First-principles data

compound  space group  system  theory  n(589 nm) with excitonic effects  observed
Cd2Cl2F4InTl  I4mm  at 1 GPa  G0W0+BSE  1.891  -
Ca2H6Ru  Fm-3m  -  HSE06+BSE  2.224  -
Al2O5Sr2  C2/m  -  HSE06+BSE  1.879  -
zinc-blende BeSe  F-43m  -1.5% biaxial strain in the (001) plane  HSE06+BSE  2.645  -
CdH6IrNa  F-43m  at 7.5 GPa  HSE06+BSE  2.430  -
alpha-PbO2-type germanium(IV) oxide  Pbcn  +3% [010]/[100] shear strain  HSE06+BSE  2.020  unstrained GeO2 (quartz, P3121): refractive index = 1.735
CuCNS  P63mc  +2.25% shear strain between [0001] and [11-20]  HSE06+BSE  2.319  -
Ba2Cl6Sr  P-62m  +3% [1-100]/[0001] shear strain  HSE06+BSE  1.963  -
ordered Ba0.5Sr0.5CaOS  P3m1  -  HSE06+BSE  2.186  -
GaAl2N3  P-3m1  +1.2% shear strain between [0001] and [1-100]  HSE06+BSE  2.497  GaAl2N3 (alloy, P63mc): refractive index = 2.174 (film, in the basal plane, prism coupling at 632.8 nm)